ordered RuGe₀.₅Si₀.₅ [No. 225] by r2SCAN meta-GGA => volume 13.0 Å3/atom
ZnPd₂PtO₆ [No. 65], evaluated at temperature T = 300 K by r2SCAN meta-GGA => lattice thermal conductivity along the a axis 17 W/mK, lattice thermal conductivity along [010] 15 W/mK, lattice thermal conductivity along the c axis 19 W/mK
Ca2MgO3 [P-3m1], Eu on Ca's site by r²SCAN with HSE06 band edges => ZPL energy for hole capture by the 0 charge state 3.27 eV
La₂Pt₁₅Au₂ [No. 166] by r2SCAN meta-GGA => worst-axis resistivity scaling figure of merit ρ0 × λ 18.0 ×10⁻¹⁶ Ω m²
RbNaMgP₂O₇ [No. 36] by r²SCAN shifted to the HSE06 gap => refractive index extrapolated to infinite wavelength 1.49, electronic dielectric constant 2.23, refractive index n (λ = 589 nm) 1.50, double refraction at long wavelengths 0.004, Δn(589 nm) 0.004, νd 79
Pd₂AgSn₂ [No. 164], (101̄0) surface, film thickness 11.8 Å by r2SCAN meta-GGA => surface energy σ 1.19 J/m2
MnIr₅ [No. 65] by GGA-PBEsol => longitudinal sound speed in the polycrystalline material 5.567 km/s, shear sound speed (polycrystalline) 3.292 km/s, Debye temperature (elastic) 454.5 K
Zn8SSe7 [P3m1] by r2SCAN meta-GGA => calculated minimum vertical band gap 1.927 eV
Sn₄AsTe₇ [No. 164] by r²SCAN+rVV10 (remark: metallic, and in good metals electrons carry most of the heat) => K/G 2.84, compressional wave velocity 2.82 km/s, shear wave velocity 1.38 km/s, vm 1.55 km/s, Debye characteristic temperature 147 K, κ_min 0.31 W/mK
Ba8Sr7Eu(O2)16 [P1] by r2SCAN meta-GGA (remark: the magnetic order is undecided) => magnetization M 0.15 μ_B/atom
Al₄NP₂As [No. 25], +0.5% [001] uniaxial strain by HSE06 hybrid DFT => calculated minimum vertical band gap 1.523 eV
non-crystalline Se₀.₄₁Ge₀.₃₅As₀.₂₄ by r²SCAN+rVV10 (remark: a learned potential made the glass) => ρ 4.645 g/cm³, modulus of elasticity 26.831 GPa, mean coordination 2.947, mean nearest-neighbour bond distance 2.442 Å, ΔE_form -0.079 eV atom⁻¹
A15 V₃Pt by GGA-PBEsol => DOS within ~0.4 eV of EF 1.226 states/eV per atom
TiSnPtTe₆ [No. 8] by r2SCAN meta-GGA (remark: doubtful: it includes the strain energy of another functional's geometry) => formation energy from the elements -0.42 eV atom⁻¹
Pd₃RhTe₂ [No. 72] by r2SCAN meta-GGA => hyperbolic spectral bandwidth Δ(ħω) 0.00 eV, mean imaginary dielectric constant ε₂ due to interband transitions at wavelengths of 800 to 2500 nm 36
ZrAg2 [I4/mmm] by r2SCAN meta-GGA => mass density 8.99 g/cm³, decomposition energy ΔEd (compound minus competing phases) 35 meV atom⁻¹, cohesion energy 3.85 eV atom⁻¹, Fermi-level density of states 0.29 per eV per atom
BiMoN₃ [No. 63] by HSE06 hybrid DFT => lowest Γ-point phonon frequency excluding acoustic modes (imaginary reported as negative) -36.80 cm⁻¹
amorphous Al<sub>0.4</sub>Zn<sub>0.34</sub>In<sub>0.26</sub>O<sub>x</sub> by r²SCAN+rVV10 (remark: a learned potential made the glass) => ρ 5.01 g/cm³
Ca₄AgCd₃ [No. 166] by r2SCAN meta-GGA => closest Ca–Ag contact distance 3.22 Å, closest Ca–Cd contact distance 3.24 Å
BaSc2Te4 [Pnma], Sc vacancy, site 4c at 0.06 0.25 0.39, in the growth that favours it most by r²SCAN+rVV10 with HSE06 band edges (remark: further charges may be stable) => defect formation energy of the +1 charge state for EF at the valence band edge 1.89 eV, defect formation energy of the -1 charge state for EF at the valence band edge 2.15 eV, defect formation energy of the -2 charge state for EF at the valence band edge 2.42 eV, defect formation energy of the -3 charge state for EF at the valence band edge 2.81 eV
Ca₂VO₄ [No. 55], (201) surface, Ca-terminated, with O beneath, from the bulk band edges by HSE06 hybrid DFT => surface IP 4.37 eV
Li2O [Fm-3m] by HSE06 hybrid DFT => calculated direct gap Eg^dir 7.16 eV, calculated electronic band gap Eg with SOC included 6.64 eV; vs measured: band gap = 8.0 eV
cubic yttrium oxide, C interstitial (Cᵢ) by r²SCAN with HSE06 band edges => full width at half maximum of the emission band at 300 K for hole capture at charge +1 0.81 eV
LiZrPt [No. 63] by r2SCAN meta-GGA => first-neighbor distance r(Li–Li) 2.57 Å, closest Li–Pt contact distance 2.72 Å, closest Zr–Pt contact distance 2.75 Å
CsRbSr₂Bi₂ [No. 99] by HSE06 hybrid DFT => calculated Eg 1.22 eV
Cu₆Mn₉O₂₀ [No. 2], element: O by r2SCAN meta-GGA => average O 1s screening shift 0.21 eV
MgAg₆Al [No. 123] by r2SCAN meta-GGA => mass density 8.51 g/cm³, decomposition energy ΔEd (compound minus competing phases) 23 meV atom⁻¹, cohesion energy 2.89 eV atom⁻¹, Fermi-level density of states 0.26 per eV per atom
GaSb–In₀.₈₇₅Ga₀.₁₂₅As₀.₅Sb₀.₅ heterointerface on a (001) GaSb substrate by HSE06 with spin–orbit coupling => CBO (second layer − the first layer) -0.589 eV, VBO (first layer − the second layer) 0.122 eV, calculated band gap Eg of the first layer 0.589 eV, calculated band gap Eg of the second layer 0.122 eV
Cs₂ZnSnTe₄ [No. 121], (100) surface, film thickness 9.0 Å by HSE06 hybrid DFT => average distance from each atom to its closest neighbor 2.975 Å, film thickness measured between the outermost atomic centers 7.569 Å, shortest nearest-neighbor distance 2.709 Å
trifluoroiodomethane [No. 36], -1.5% (010) biaxial strain by HSE06+BSE => binding energy E_bind of the lowest momentum-direct exciton 2.351 eV
CaNiIn₅ [No. 123] by r2SCAN meta-GGA => Ni quadrupolar coupling magnitude 3.26 MHz, highest-frequency Ni NQR line 1.63 MHz
alpha-magnesium orthosilicate, Cl replacing O (ClO), Wyckoff 8d, x = 0.16, y = 0.53, z = 0.28 by r²SCAN with HSE06 band edges => no. of unpaired electrons for defect charge +1 0.00, no. of unpaired electrons for defect charge 0 1, no. of unpaired electrons for defect charge -1 0.00